DFT results

LiBeBr3 (space group P21/m) was studied in hybrid DFT (HSE06), where its calculated band gap equals 5.9 eV.
Within r2SCAN+rVV10, Sb2Se3 (space group P21/c) is found to have an effective mass of electrons of 0.50 m_0. In experiments on Sb2Se3 (Pnma), the electron mass is 2.2 m_e.
Hole carriers in Cu2 Mg1 Se3 Si1 Te1 (space group No. 8) was studied in HSE06 with spin–orbit coupling, where its max. power factor/τ (T = 300 K) equals 15 ×10¹⁰ W/(m K² s), its max. power factor/τ (T = 600 K) equals 40 ×10¹⁰ W/(m K² s) and its max. power factor/τ (T = 900 K) equals 63 ×10¹⁰ W/(m K² s).
Within DFT (r2SCAN), HoGaO3 (space group Pnma) is found to have a vibrational contribution to the free energy at 50 K of 63 meV atom⁻¹, a vibrational contribution to the free energy at 100 K of 62 meV atom⁻¹, a vibrational contribution to the free energy at 200 K of 53 meV atom⁻¹, a vibrational contribution to the free energy at 298 K of 36 meV atom⁻¹, a vibrational contribution to the free energy at 600 K of -52 meV atom⁻¹ and a vibrational contribution to the free energy at 1000 K of -224 meV atom⁻¹.
Within r2SCAN+U, HfVO4 (space group I41md) is found to have an energy above hull (E_hull) of 84 meV atom⁻¹, a density of 7.22 g/cc and a ΔE_f with SOC of -3.097 eV atom⁻¹.
Eu3 S9 Sb4 (space group No. 62) was studied in DFT-PBEsol, where its average volume per atom equals 23 Å³ per atom. When it is measured, the volume is 24.77 Å³/atom (diffraction).
orthorhombic perovskite LaMnO3 was studied in r2SCAN, from the optical spectrum, where its conduction-electron plasma energy equals 2.85 eV.
Within r2SCAN with HSE06 band edges, As on B's site in B2AsP (space group P-4m2) (in the growth that favours it most) is found to have an E_f(q = +2, E_F = E_VBM) of 2.11 eV, an E_f(q = +1, E_F = E_VBM) of 2.96 eV, an E_f(q = 0, E_F = E_VBM) of 4.34 eV and an E_f(q = -1, E_F = E_VBM) of 6.71 eV.
CsAuAl2Br8 (space group R-3) was studied in r2SCAN+rVV10, where its energy above hull (E_hull) equals 54 meV atom⁻¹, its cohesive energy E_c equals 3.19 eV atom⁻¹, its density equals 4.54 g/cc and its ΔE_f with SOC equals -1.184 eV atom⁻¹.
Within DFT (r2SCAN), B2 Cu2 Rh5 Si1 (space group No. 127) is found to have an interband ε_2 averaged over 800–2500 nm of 38.
Within DFT (r2SCAN), Ge5 Rh9 Y4(0001) (space group No. 166) (terminated by half a plane of Ge over Y) is found to have a vertical relaxation of surface germanium (negative towards the centre of the slab) of -0.12 Å.
Sc4Ni2C5 (space group Pmm2) was studied in G0W0@r2SCAN, where its hot-electron lifetime at 2 eV (G0W0) equals 6.1 fs, its inelastic mean free path of electrons at 2 eV from one-shot GW equals 1.9 nm, its inelastic mean free path of electrons at 5 eV from one-shot GW equals 0.4 nm, its τ_h at 2 eV (G₀W₀) equals 7.1 fs and its inelastic mean free path (IMFP) of 2 eV holes from G₀W₀ equals 0.9 nm.